{"formula": "B27 titanium monosilicide", "case": "+3.6% (001) biaxial strain", "xc": "DFT (PBEsol)", "volume [Å³ per atom]": 15}
{"formula": "rock-salt LiBr", "sg": "Fm-3m", "experiment": "volume 20.81 Å³/atom (diffraction)", "xc": "PBE+SOC", "volume [Å³ per atom]": 21}